Crystal, Space group, Method, Result, lab value
NiZrS2, "Pnma, #62", r2SCAN, shear modulus 56.5 GPa; Young's modulus 144 GPa; Poisson ratio 0.27; density 5.17 g/cm³; hydrostatic bulk modulus 105 GPa; universal anisotropy index 0.15, -
La3Cu2Ga7, "R-3m, #166", r2SCAN, shear modulus 49.4 GPa; Young's modulus 123 GPa; Poisson ratio 0.25; density 7.34 g/cm³; hydrostatic bulk modulus 81.5 GPa; universal anisotropy index 0.29, -
LaSnBi, "Cmcm, #63", r2SCAN+rVV10, shear modulus 35.2 GPa; Young's modulus 87.5 GPa; Poisson ratio 0.24; density 8.31 g/cm³; hydrostatic bulk modulus 55.7 GPa; universal anisotropy index 0.47, -
iron monosilicide, "P21/c, #14", r2SCAN, shear modulus 141 GPa; Young's modulus 342 GPa, "FeSi (P213): shear modulus 116.5 GPa (ultrasonic interferometry with synchrotron X-rays), Young's modulus 312 GPa (polycrystal, 273 K, flexural resonance)"
AcPt3, "Pm-3m, #221", r2SCAN, shear modulus 41 GPa; Young's modulus 113 GPa, -
Ti5SiSb2, "I4/mcm, #140", r2SCAN, shear modulus 73 GPa; Young's modulus 184 GPa, -
Sc2V2O7, "Fd-3m, #227", r2SCAN+U, shear modulus 102 GPa; Young's modulus 265 GPa; Poisson ratio 0.30; density 4.43 g/cm³; hydrostatic bulk modulus 223 GPa; universal anisotropy index 0.45, -
Gd2AgAl3, Pmm2, r2SCAN, shear modulus 53 GPa; Young's modulus 128 GPa, -
Ta4Rh, "I4/m, #87", r2SCAN, shear modulus 74.2 GPa; Young's modulus 200 GPa; Poisson ratio 0.35; density 16.1 g/cm³; hydrostatic bulk modulus 224 GPa; universal anisotropy index 0.04, -
MnAuTe4, "P21/c, #14", r2SCAN, shear modulus 14 GPa; Young's modulus 39 GPa, -
Sc4Co2RuSn, "R-3m, #166", r2SCAN, shear modulus 56.3 GPa; Young's modulus 142 GPa; Poisson ratio 0.26; density 6.03 g/cm³; hydrostatic bulk modulus 99.7 GPa; universal anisotropy index 0.21, -
KTi(SO4)2·H2O, P21/m, r2SCAN+U, shear modulus 24.3 GPa; Young's modulus 60.5 GPa; Poisson ratio 0.25; density 2.74 g/cm³; hydrostatic bulk modulus 34.6 GPa; universal anisotropy index 1.2, -
lithium dihydrogen phosphate, "Pna21, #33", r2SCAN, shear modulus 20.3 GPa; Young's modulus 50.8 GPa; Poisson ratio 0.25; density 2.12 g/cm³; hydrostatic bulk modulus 33.7 GPa; universal anisotropy index 0.26, density 2.03 g/cm³
full-Heusler Mn2TiAl, -, r2SCAN, shear modulus 66 GPa, -
Ni2Rh2Zn, I4/mmm, r2SCAN, shear modulus 65 GPa; Young's modulus 177 GPa, -
Zr6Co2C5N, "Pmmm, #47", PBEsol, shear modulus 140 GPa; Young's modulus 346 GPa, -